First-principles data

formula, system, functional, remark, highest-frequency Γ mode without LO–TO splitting [1/cm], expt.
zinc-blende beryllium telluride, under +0.75% shear between [110] and [001], GFN1-xTB (tight binding), without LO-TO splitting, 631, "BeTe (F-43m): highest zone-centre phonon = 461 cm⁻¹ (film, Raman scattering)"